First-principles data

With r2SCAN+rVV10 shifted to the HSE06 gap, we obtain for Rb2Cu(O2)Cl4 in I4/mmm, #139 an ordinary index n_o at 589 nm (E ⊥ c) of 1.70 and a real part of the refractive index for E ∥ c at 589 nm of 1.59.

Calculations on cubic CdS(110) with a CdSiAs2(101) overlayer with r2SCAN+rVV10 yield a work of separation of 0.71 J m-2, a shortest distance across the interface of 2.26 Å and an interface dipole of -0.45 eV.

Calculations on Ta2Se3 in P21/m, #11 with mBEEF yield a mean density of states in a window of roughly ±0.2 eV centred on E_F of 0.414 states/eV per atom.

With r2SCAN, we obtain for antimony in P4/mmm, #123 a V/N of 29.4 Å³/atom. Experiment gives Sb (R-3m) a volume of 30.20 Å³/atom (diffraction).

With HSE06, we obtain for PrTbH2Br4 in P-6m2, #187 (remark: 4f levels left out) a computed direct gap E_g^dir of 4.49 eV.

Calculations on C3H15Cl3MnNO3P in P21, #4 with r2SCAN+rVV10 yield a Weiss constant θ of -2.9 K.

With r2SCAN, we obtain for Zr3Zn4Sn2 in C2/m, #12 a partial DOS of Zr 4d states at E_F per eV and Zr atom of 0.45, a partial DOS of Zn 3d states at E_F per eV and Zn atom of 0.007, a partial DOS of Sn 5s states at E_F per eV and Sn atom of 0.006 and a partial DOS of Sn 5p states at E_F per eV and Sn atom of 0.048.

Calculations on TiVMn2 in P4/mmm, #123 with r2SCAN yield an unscreened plasma energy of the conduction electrons of 4.81 eV, a minimum principal-axis bare plasma energy ħω_p,min of 4.70 eV, a lowest plasmon energy of 9.94 eV, a solar-weighted absorptance of an optically thick sample of 42 %, a light transmittance τ_v of a 10 nm layer of 25 % and a hyperbolic bandwidth of 0.00 eV.

Calculations on Pb2VO(PO4)2 in P21/c, #14 with r2SCAN+U yield a m*_h,b of 8.3 m_0 and a hole effective mass along the c axis of 29 m_0.

With r2SCAN+rVV10, we obtain for TlAg2InBr6 in R3, #146 a formation energy relative to the convex hull of 41 meV/atom, a cohesive energy of 2.76 eV per atom, a crystallographic density D_x of 5.67 g/cm3 and a SOC-corrected formation energy of -0.713 eV per atom.

Calculations on Hf2ZrNi4Ge4 in Immm with r2SCAN yield a NN Ni–Ge separation of 2.37 Å, a NN Zr–Ge separation of 2.74 Å and a NN Hf–Ge separation of 2.81 Å.

Calculations on the point defect V_S in 2H-tin disulfide in P-3m1, #164 with r2SCAN+rVV10 with HSE06 band edges (remark: further charges may be stable) yield a zero-phonon line (ZPL) for hole capture at q = +1 of 1.25 eV, a Franck–Condon relaxation energy on hole trapping by the +1 charge state of 0.58 eV, an average phonon energy for hole capture in charge state +1 of 23 meV, a lower bound on the HR factor for hole capture at charge +1 of 25.8, a classical nonradiative hole-trapping barrier (defect charge +1 before capture) of 0.19 eV and a peak photon energy emitted if hole capture by the +1 charge state is radiative of 0.67 eV.

With r2SCAN, we obtain for Mg2Pd3Au4 in C2/m a CIELAB lightness of 80, a CIE 1976 a* coordinate of 1, a CIELAB yellow-blue coordinate b* of 6 and a chroma (C*_ab) of 6.

Calculations on Pd2Cu in I4/mmm, #139 with r2SCAN yield a reflectance (λ = 450 nm) of 58 %, a reflectance (λ = 550 nm) of 66 %, a reflectance (λ = 633 nm) of 68 % and a reflectance (λ = 650 nm) of 68 %.

With r2SCAN+rVV10, we obtain for Ba2Ag3Sb5 in C2/c, #15 an electronic density of states at the Fermi level N(E_F) of 0.37 per eV per atom.

With r2SCAN, we obtain for the neutral point defect V_Sc (next to 2 C, 2 N and 2 O) in Sc4CNO2 in I4/mmm, #139 (40-atom cell, from the pure elements) an E_form of 5.23 eV.

With r2SCAN+rVV10, we obtain for GeSbTe3 in P21/m an E_f of -0.07 eV per atom.

With r2SCAN+U, we obtain for Na2CaFeCl6 in P1, #1 a formation energy relative to the convex hull of 25 meV/atom and a crystallographic density D_x of 2.44 g/cm3.

With PBEsol, we obtain for Nb4SiGeC2 in P-6m2, #187 a frequency of the lowest Γ-point optical mode (negative values denote imaginary frequencies) of 106.5 1/cm, a ρ_ab (phonon-limited, 300 K) of 19.89 μΩ cm, a ρ_ph(300 K) along c of 20.19 μΩ cm, a λ_ep of 0.407 and an electron mean free path λ (300 K) of 7.674 nm.

With r2SCAN with spin–orbit coupling, we obtain for bismuth oxyselenide in I4/mmm, #139 (remark: The undoped crystal's own electrons and holes change the coefficient by 10 μV/K or more up to 10¹⁸ per cm³ at 600 K and up to 10¹⁹ at 900 K, and the second set's often at heavier doping and lower temperature too. Those values, of which some even have their sign reversed, hang on the gap, and on giving electrons and holes the same relaxation time. r2SCAN usually makes a gap too narrow. HSE06 gives these bands a gap of 0.82 eV) an undoped electrical conductivity over relaxation time along the a axis at 600 K of 0.052 ×10¹⁸ per Ω m s, an undoped electrical conductivity over relaxation time along the a axis at 900 K of 0.60 ×10¹⁸ per Ω m s, a c-axis electrical conductivity per relaxation time σ/τ of the undoped material at 600 K of 0.010 ×10¹⁸ per Ω m s and a c-axis electrical conductivity per relaxation time σ/τ of the undoped material at 900 K of 0.11 ×10¹⁸ per Ω m s.

Calculations on the point defect Zn_Ga in Ba2MgGa2P4 in C2/m, #12 (in the growth that favours it most) with r2SCAN with HSE06 band edges yield a defect formation energy of the +1 charge state for E_F at the valence band edge of -0.54 eV and a defect formation energy of the -1 charge state for E_F at the valence band edge of 0.55 eV.

With r2SCAN, we obtain for Pd3Se2 in R32, #155 a Pd 4d PDOS per atom integrated over occupied states of 9.1, an occupied Pd 4d band centre relative to E_F of -2.98 eV, a Se 4p PDOS per atom integrated over occupied states of 4.3 and an occupied Se 4p band centre relative to E_F of -4.46 eV.

Calculations on GdNi4Ga2Al in R-3m, #166 with r2SCAN yield a magnetic moment per atom of 0.89 Bohr magnetons per atom.

With r2SCAN with HSE06 band edges, we obtain for the point defect Cd_V in brannerite-type cadmium metavanadate in C2/m, #12 a 300 K emission peak width (FWHM) for capture of a VBM hole by the -3 charge state of 0.45 eV.